DFT results

crystal	symmetry	system	measured	method	remark	result
Mo1 N2 Ni1	P6$_3$/mmc	-	-	r2SCAN	-	max. atomic moment 1.37 Bohr magnetons; magnetization 0.00 T; absolute value of the spin polarization at E$_F$ 0.00 %; energy advantage of parallel spin alignment over the best alternative arrangement -114 meV per magnetic atom
DyRhSn	P-62m	-	-	r2SCAN	-	E$_f$ -0.97 eV atom⁻¹
Ge3 O9 Sb2	P6$_3$/m	-	-	GW (G0W0@r2SCAN)	-	calculated min. direct gap 5.87 eV; quasiparticle residue at the top of the valence band 0.79; QP weight at the CBM 0.83; calculated band gap including spin-orbit coupling 5.53 eV; calculated spin-orbit-corrected direct band-gap energy 5.85 eV
N1 Ru1 V2	R3m	-	-	r2SCAN	-	elastic modulus c$_{11}$ 501 GPa; elastic modulus c$_{12}$ 164 GPa; elastic modulus c$_{13}$ 184 GPa; elastic modulus c$_{33}$ 531 GPa; elastic modulus c$_{44}$ 92.7 GPa; elastic modulus c$_{14}$ -1.4 GPa
Ga1 Ir3 La2	R$\bar{3}$m	neutral Ga-on-Ir antisite (Ga$_\text{Ir}$), pure-element reservoirs, 24-atom supercell	-	r2SCAN+D3(BJ)-ATM+SOC	doubtful: it includes the strain energy of another functional's geometry	E$_f$ 0.54 eV
Ba1 Ir1 Ni1 P2	I$\bar{4}$m2	-	-	r2SCAN	-	EFG V$_{zz}$ (Ba) -8.75 ×10²¹ V/m²; Ba quadrupolar asymmetry parameter η$_Q$ 0.00; unsigned quadrupole coupling constant (QCC) of Ba 50.0 MHz; position of the highest-frequency peak in the barium NQR spectrum 25.0 MHz; EFG V$_{zz}$ (Ni) 3.26 ×10²¹ V/m²; Ni quadrupolar asymmetry parameter η$_Q$ 0.00
tungstenite (WS$_2$)	P6$_3$/mmc	uniaxially strained by +1.5% along [11$\bar{2}$0]	unstrained WS2 (P63/mmc): thermal conductivity = 53 W/(m K) (bilayer), thermal conductivity = 124 W/(m K) (in the basal plane, 295 K), thermal conductivity = 2.9 W/(m K) (along c, 295 K, frequency-domain thermoreflectance)	rev-vdW-DF2	-	min. optical phonon freq. at Γ (imag. as negative) 25.43 cm-1; mean κ$_{lat}$ (T = 300 K) 119.1 W/(m·K); κ$_L$ perpendicular to c at 300 K 177.2 W/(m·K); c-axis lattice thermal conductivity at 300 K 3.133 W/(m·K); orientation-averaged phonon thermal conductivity at 300 K for isotopically pure material 163.6 W/(m·K)
Cu1 F6 Mo1	R$\bar{3}$	-	-	PBEsol	-	atomic volume 13.0 Å³/atom
Fe2 Mg1 O6 Sb1	P1	-	-	r2SCAN+U	-	elastic modulus c$_{44}$ 65.4 GPa; elastic modulus c$_{55}$ 77.6 GPa; elastic modulus c$_{66}$ 82.6 GPa; elastic modulus c$_{14}$ 11.1 GPa; elastic modulus c$_{15}$ 1.6 GPa; elastic modulus c$_{16}$ 0.1 GPa
Cu2 Ga1 In1 Se2 Te2	C2	-	-	r2SCAN + spin-orbit coupling	The undoped crystal's own electrons and holes change the coefficient by 10 μV/K or more up to 10¹⁹ per cm³ at 600 K and up to 10¹⁹ at 900 K, and the second set's often at heavier doping and lower temperature too. Those values, of which some even have their sign reversed, hang on the gap, and on giving electrons and holes the same relaxation time. r2SCAN usually makes a gap too narrow. HSE06 gives these bands a gap of 0.84 eV	undoped thermopower at 300 K with ∇T along the direction of best electrical conduction -313 μV K⁻¹; undoped thermopower at 600 K with ∇T along the direction of best electrical conduction -168 μV K⁻¹; undoped thermopower at 900 K with ∇T along the direction of best electrical conduction -120 μV K⁻¹; Seebeck coeff. (intrinsic, 2nd most conductive direction, 300 K) -400 μV K⁻¹; Seebeck coeff. (intrinsic, 2nd most conductive direction, 600 K) -200 μV K⁻¹; Seebeck coeff. (intrinsic, 2nd most conductive direction, 900 K) -144 μV K⁻¹
h-BN	-	boron–nitrogen divacancy (Vac$_\text{B}$–Vac$_\text{N}$)	-	PBE0	the host may rearrange around v_B–v_N(-2); v_B can rearrange into a lower defect	binding energy of the complex for (Vac$_\text{B}$-Vac$_\text{N}$)$^{-2}$ from Vac$_\text{B}^{-2}$ + Vac$_\text{N}^{0}$ (isolated defects minus complex) 5.77 eV
Mg3 Pt2 Rh1 Y3	P$\bar{6}$2m	-	-	r2SCAN	-	real permittivity ε′ at 633 nm -6.1; dielectric loss factor ε″ at 633 nm wavelength 13
Ag3 In1 S4 Ti1	P$\bar{4}$3m	-	-	r2SCAN+rVV10	-	band gap pressure coefficient 13.4 meV/GPa; calculated band-gap deformation potential dE_g/d ln V -0.54 eV; K 40.2 GPa
C$_{14}$H$_8$CuN$_8$	Cc	-	-	HSE06	-	calculated min. direct gap 3.67 eV
Ba1 Ga1 In2 Sn1	Imm2	-	-	r2SCAN	-	E$_f$ -0.45 eV atom⁻¹
Co4 Hf1 Zn1	F$\bar{4}$3m	-	-	r2SCAN + spin-orbit coupling	-	μ$_{orb}$ of Hf (spins ∥ a) -0.026 Bohr magnetons; μ$_{orb}$ of Co (spins ∥ a) 0.084 Bohr magnetons
Ga3 Ni1 Sr3	C2/m	-	-	r2SCAN	-	density of states at the Fermi level 0.61 per eV per atom
RuIrNi2Al4	Pmm2	-	-	r2SCAN	-	atomic volume 12.6 Å³/atom
(100) Ba1 In1 Nb1 O5 surface	C2/c	terminated by O over O and BaInNbO, from the bulk band edges	-	HSE06	-	E$_{vac}$ − E$_{VBM}$ 6.92 eV
C$_{18}$H$_{19}$Cl$_2$FeN$_6$O$_3$S$_2$	Cc	-	-	LDA	-	calculated electronic band gap 0.54 eV
crystalline ZrAlC$_2$/a-HfSiO$_4$, interfacial oxygen 2 nm⁻²	-	-	-	r2SCAN	a learned potential made the glass; this method failed its lab check	effective work function 3.873 eV
Y2InBi	Cmcm	-	-	r2SCAN+rVV10	-	EFG V$_{zz}$ (In) -9.54 ×10²¹ V/m²; In quadrupolar asymmetry parameter η$_Q$ 0.57; unsigned quadrupole coupling constant (QCC) of In 178 MHz; position of the highest-frequency peak in the indium NQR spectrum 28.9 MHz; EFG V$_{zz}$ (Bi) -9.83 ×10²¹ V/m²; Bi quadrupolar asymmetry parameter η$_Q$ 0.24
orthorhombic BaSi2	Pnma	+0.8% biaxial strain in the (010) plane	-	r2SCAN	-	min. optical phonon freq. at Γ (imag. as negative) 53.57 cm-1
Br2 Cs1 I4 In2 Y1	P1	-	-	r2SCAN	-	low-frequency dielectric constant 11.8
Ag1 Ge4 Te5	I4/mmm	-	-	r2SCAN+rVV10	-	bare Drude plasma energy 3.88 eV; smallest eigenvalue of the unscreened plasma frequency tensor 3.79 eV; lowest plasmon frequency 16.43 eV; plasmonic figure of merit −ε′/ε″ at 633 nm 0.62; solar absorptance at zero transmittance 28 %; fraction of daylight transmitted by a 10-nm-thick film 11 %
BaCdAsF	P4/nmm	(100) surface, 13.1 Å film	-	LDA	-	E$_{vac}$ − E$_{VBM}$ 3.77 eV
LaRuSbO6	P312	-	-	r2SCAN	-	E$_f$ -2.08 eV atom⁻¹
Al1 Sc2	P6$_3$/mmc	-	-	r2SCAN	-	interband contribution to ε$_2$ at 0.5 eV 24; interband contribution to ε$_2$ at 0.75 eV 24; interband contribution to ε$_2$ at 1 eV 34; interband contribution to ε$_2$ at 1.25 eV 34; interband contribution to ε$_2$ at 1.5 eV 23; interband contribution to ε$_2$ at 2 eV 13
C2 F6 Hg2 O6 S2	P$\bar{1}$	pressurized to 6 GPa	-	HSE06+D3(BJ)	-	calculated electronic band gap 4.75 eV
Ca1 Cr1 P2 Ru1	I$\bar{4}$m2	-	-	r2SCAN	-	density of states at the Fermi level 0.27 per eV per atom
I$\bar{4}$2d MgSiAs$_2$(110)/I$\bar{4}$2d ZnGeAs$_2$(110) interface, coincidence cell 2	-	-	-	r2SCAN+rVV10 with HSE06 band edges	this method missed its lab check	valence-band offset (film minus the substrate) -0.67 eV; conduction-band offset (film minus the substrate) 0.07 eV
Hf4 In1 N2 Sn1	P$\bar{6}$m2	-	-	LDA	-	atomic volume 15.9 Å³/atom